Calculated properties

| formula | symmetry | case | measured | method | remark | result |
|---|---|---|---|---|---|---|
| TaPd12Ga3 | P4/mmm | - | - | r²SCAN | - | DOS at E_F 0.53 per eV per atom |
| ZnNiP2O7 | P-1 | at 300 K | - | r2SCAN+U | - | lattice thermal conductivity along the a axis 4.8 W m⁻¹ K⁻¹; κ_L along b 4.3 W m⁻¹ K⁻¹; κ_lat (c axis) 3.1 W m⁻¹ K⁻¹ |
| Ge1 Ru2 Zn1 | #225 | - | - | r²SCAN | - | DOS at E_F 0.85 per eV per atom |
| Tb2 Tl1 | #59 | - | Tb2 Tl1 (P63/mmc): volume = 27.65 Å³/atom (diffraction) | r²SCAN | - | volume 28 Å³/atom |
| Al1 Cl6 Mn1 | #5 | - | - | r2SCAN+U+rVV10 | - | area-normalized exfoliation energy 12.1 meV/Å²; energy cost per atom of exfoliating a layer 47 meV atom⁻¹; single-layer ionisation potential 7.38 eV; electron affinity of the monolayer 6.80 eV |
| Mg1 Se4 V2 | #12 | - | - | r²SCAN | - | shear modulus μ 39.2 GPa; Young modulus 97.7 GPa; ν 0.25; D_calc 5.10 g cm⁻³; inverse volume compressibility 63.6 GPa; universal anisotropy factor A_U 0.27 |
| KAsF6 | R-3m | - | KAsF6 (R-3): quadrupole coupling = 2.87 MHz (for As, for ⁷⁵As, at 293 K, by nuclear magnetic resonance, on a powder) | r²SCAN | - | absolute value of eQV_zz/h at the arsenic nucleus 3.04 MHz; highest nuclear quadrupole resonance frequency of arsenic 1.52 MHz; principal EFG component V_zz at the F site 19.6 ×10²¹ V/m²; EFG asymmetry (F) 0.09 |
| Al1 As3 Hg1 Si5 | #1 | - | - | G0W0@r2SCAN (with r2SCAN's spin-orbit coupling added) | - | calculated smallest direct gap from G0W0 with spin-orbit coupling 1.93 eV; calculated energy difference between the lowest direct and fundamental quasiparticle gaps (G₀W₀ including spin–orbit coupling) 0.43 eV |
| Mg(NO3)2 | Pa-3 | (100) surface, ending in O over NO, from the bulk band edges | - | HSE | - | valence band maximum below the vacuum level 10.3 eV |
| Ba3 Pd1 | #63 | - | - | r2SCAN+rVV10 | - | DOS at E_F 0.62 per eV per atom |
| face-centered cubic Ag(110)/rhombohedral SrZrN₂(101̄4) interface | - | - | - | r2SCAN+rVV10 with HSE06 band edges | this method failed a lab check: a barrier's change between two metals on one substrate | n-type Schottky barrier height 0.0209 eV; p-type Schottky barrier height 1.13 eV |
| Ag1 Cl6 Sr1 Y1 | #163 | - | - | r2SCAN+rVV10 | - | ⟨V_Bader⟩(Ag) 19.3 Å³; ⟨V_Bader⟩(Sr) 19.1 Å³; ⟨V_Bader⟩(Y) 13.9 Å³; ⟨V_Bader⟩(Cl) 33.1 Å³ |